First-principles data

DFT-r2SCAN run on RbNaBe2F6 in P21 finished: V/N = 14.8 Å3/atom
r2SCAN+rVV10 run on BeZnTe₂ in P-4m2 finished: E_f = -0.48 eV/atom
DFT-r2SCAN run on ScCoPb in P63/mmc finished: V/N = 18.7 Å3/atom
DFT-PBEsol run on TaHfCN in P3m1, lattice fixed to that of HfZrCN finished: mean density of states in a window of roughly ±0.2 eV centred on EF = 0.202 states/eV per atom, ⟨vF⟩ = 4.648 10⁵ m/s, free-carrier plasma energy averaged over all directions = 3.531 eV, ωp (basal plane) = 2.841 eV, Drude ħω_p (c-axis component) = 4.612 eV, ρ0λ averaged over transport directions = 21.84 10⁻¹⁶ Ω m²
r2SCAN+SOC run on cubic Laves phase Ir₂Sr, ε_biax = +3% in the (001) plane finished: V/N = 19.6 Å3/atom
DFT-PBEsol run on cubic boron arsenide finished: average electron effective mass = 0.30 mₑ
DFT (LDA) run on SiTiC in Cmmm (remark: doubtful: it includes the strain energy of another functional's geometry) finished: E_f = -0.10 eV/atom
PBE+D3(BJ) run on gallium(II) sulfide in R3m, freestanding sheet, 2 layers thick finished: cleavage energy Ecl = 0.31 J/m2
DFT-r2SCAN run on Ni₂Sr₂GeN in Immm finished: calculated energy band gap = 0.00 eV
DFT-r2SCAN run on NaPd3HgS2 in R-3m finished: V/N = 20.7 Å3/atom
PET-OMat-S (machine-learned potential) run on hcp Ag in P63/mmc (remark: without LO-TO splitting) finished: highest Γ-point phonon frequency = 158 cm-1
r2SCAN+rVV10 run on CaInAlTe4 in I-4 finished: V/N = 35.4 Å3/atom
DFT-r2SCAN run on HfRh3C in Pm-3m finished: crystallographic density Dx = 12.11 g/cm^3, cohesive energy of the solid = 6.43 eV/atom, electronic density of states at the Fermi level N(EF) = 1.05 per eV per atom
non-SCC DFTB (tight binding) run on c-boron nitride, under an applied pressure of 12 GPa finished: V/N = 6.1 Å3/atom; vs experimental value: BN (F-43m) at ambient pressure: volume = 5.91 Å³/atom (diffraction)
r2SCAN+rVV10 run on zinc indium sulfide in I-42m finished: net magnetization = 0.00 μB per atom
DFT-r2SCAN run on indium monotelluride in C2/m finished: E_f = -0.43 eV/atom; vs experimental value: InTe (I4/mcm): formation enthalpy = -17.2 kcal/mol, or -0.373 eV/atom (298 K)
DFT-r2SCAN run on Rb2GaAlF6 in Fm-3m (remark: without LO-TO splitting) finished: highest Γ-point phonon frequency = 542 cm-1
DFT-r2SCAN run on Mg₃Li₂Te₄ in P-43m finished: ε_elec from r2SCAN = 4.79
DFT-r2SCAN run on SnNi₅SrP₂ in Cmcm finished: crystallographic density Dx = 6.96 g/cm^3, cohesive energy of the solid = 4.50 eV/atom, electronic density of states at the Fermi level N(EF) = 0.482 per eV per atom
HSE06@PBE run on 3C-silicon carbide in F-43m, ε_biax = +2% in the (110) plane finished: calculated minimum direct band gap = 5.443 eV; vs experimental value: unstrained SiC (3C, F-43m): smallest direct gap = 5.8 eV (X5v-X1c critical point transition, assigned with band calculation, reflectivity)
r2SCAN+rVV10 run on CuYOSe in P4/nmm finished: net magnetization = 0.00 μB per atom
DFT-r2SCAN run on ZnBa₃ON₂ in P4/mmm finished: crystallographic density Dx = 5.60 g/cm^3, energy above the convex hull of competing phases = 9 meV/atom, cohesive energy of the solid = 4.07 eV/atom
DFT-PBE run on PdBa₂O₂Cl₂ in I4/mmm finished: calculated energy band gap = 0.00 eV
DFT-PBEsol run on ordered NaI₀.₅Br₀.₅ in P4/mmm finished: transverse sound velocity vt of the polycrystalline aggregate = 1.699 km/s, elastic-constant Debye temperature TD = 181.6 K